First-principles data

| formula | symmetry | system | method | remark | result | lab value |
|---|---|---|---|---|---|---|
| ordered Sc0.5In0.5N | P3m1, trigonal | under biaxial strain of -1% in the (0001) plane | DFT-PBEsol | - | a-axis lattice constant 3.498 Å; unit-cell parameter c 5.528 Å; theoretical density 5.323 g/cc; avg. NN distance r_NN 2.103 Å; minimum distance from Sc to its nearest neighbors 2.088 Å; longest Sc–X distance (X = first-shell neighbor) 2.093 Å | - |
| ZrZn2Al | P4/mmm | - | DFT (r2SCAN) | - | formation energy from the elements -0.43 eV atom⁻¹ | - |
| NH4B9N9(BF3)(B2F7) | P1, triclinic | - | DFT (r2SCAN) | - | magnetization M 0.00 μB/atom | - |
| KZn4As3 | P4/mmm | - | r2SCAN+rVV10 | - | theoretical density 5.12 g/cc; cohesive energy (E_coh) 2.48 eV atom⁻¹ | - |
| Th3Al3Si | Imm2, orthorhombic | - | DFT-PBEsol | - | volume per atom 23.9 Å3/atom | - |
| Y3BiO6 | Ia-3, cubic | - | DFT (r2SCAN) | - | theoretical density 6.14 g/cc; energy above the convex hull of competing phases 40 meV atom⁻¹; cohesive energy (E_coh) 6.36 eV atom⁻¹ | - |
| rock-salt NbC | - | - | revPBE | - | mean density of states in a window of roughly ±0.2 eV centred on E_F 0.374 states/eV per atom; ⟨v_F⟩ 7.974 10⁵ m/s | - |
| Na5Mg | P-62m, hexagonal | - | DFT (LDA) | - | mean density of states in a window of roughly ±0.4 eV centred on E_F 0.452 states/eV per atom; mixing energy relative to Na and Mg in the P63/mmc structure 52.86 meV atom⁻¹ | - |
| singly positively charged ClV defect in cubic SiC with Sn on a side site and Ge on a back site at a strain of (+2%, +2%, −2%) | - | - | PBE (216 sites) | - | D_ZFS 786.6 MHz; A_iso(¹³C, C1) 72.0 MHz; dipolar hf parameter b (¹³C, C1) 20.4 MHz | - |
| cubic diamond (C) | - | under 15 GPa pressure | MEAM (force field) | - | volume per atom 5.4 Å3/atom | C (Fd-3m) at ambient pressure: volume 5.67 Å³/atom (293 K, diffraction) |
| HfTa3Os8Al4 | Pm-3m | no spin | DFT (r2SCAN) | - | volume per atom 15.0 Å3/atom | - |
| Hf3Co4NiB2 | P4/mbm, tetragonal | double counting: fixed, kelvin: 600 | PBEsol+DMFT at 600 K with a fixed double counting, paramagnetic | - | energy gap from paramagnetic DMFT 0.0 eV; mass enhancement m*/m from DFT+DMFT 1.4; γ per formula unit (DMFT) 24.6 mJ/(mol K²); largest long-time local moment (z component, paramagnetic DMFT) 0.2 μB; maximum instantaneous local moment along a single axis (DMFT) 1.45 μB | - |
| NaBO2 | Cmc21, orthorhombic | - | r2SCAN, of the electrons alone, at long wavelengths | - | refractive index anisotropy (Δn) 0.131; refr. index 1.474 | NaBO2 (R-3c): refractive index 1.461 (at 589 nm, least principal value) |
| rock-salt CdO | - | under 6 GPa pressure | BLYP | - | mean density of states in a window of roughly ±0.2 eV centred on E_F 0.036 states/eV per atom | - |
| Cs3AgTe | P3m1, trigonal | - | r2SCAN+rVV10 | - | theoretical density 3.98 g/cc; energy above the convex hull of competing phases 113 meV atom⁻¹; cohesive energy (E_coh) 2.24 eV atom⁻¹ | - |
| PbHgS2 | P3m1, trigonal | - | DFT-PBEsol | doubtful | volume per atom 29.6 Å3/atom | - |